{"compound": "LaTa3O6", "space_group": "No. 182", "method": "r2SCAN meta-GGA", "shear modulus [GPa]": 97, "Young's modulus [GPa]": 246}
{"compound": "KNbSe2", "space_group": "Cm", "method": "HSE06 hybrid DFT", "calculated band gap [eV]": 1.33}
{"compound": "RhPoBr", "space_group": "No. 12", "method": "r²SCAN+rVV10", "formation energy [eV per atom]": -0.42}
{"compound": "BaSrCd2Bi2H2", "space_group": "P4mm", "system": "1 + 1 superlattice", "method": "mTASK", "onset of strong absorption (10 per μm) [eV]": 2.473, "reflectance at 589 nm [%]": 32.52, "refractive index at 589 nm": 3.651, "refractive index at 193 nm": 0.748, "extinction coefficient at 193 nm": 1.816}
{"compound": "MoNi3", "space_group": "No. 223", "method": "OFR2", "volume [Å³ per atom]": 11.7, "measured": "MoNi3 (Pmmn): volume = 11.90 Å³/atom (diffraction)"}
{"compound": "Sc3Te", "space_group": "No. 62", "method": "r2SCAN meta-GGA", "field gradient Vzz (Te) [×10²¹ V/m²]": -7.53, "field gradient's asymmetry (Te)": 0.13}
{"compound": "CoNi2Te2", "space_group": "No. 72", "system": "(010) facet, 5.2 Å thick", "method": "r2SCAN meta-GGA", "work function [eV]": 4.44}
{"compound": "FrRa2Cr2F11", "space_group": "I4/mmm", "method": "r²SCAN+U", "formation energy [eV per atom]": -3.52}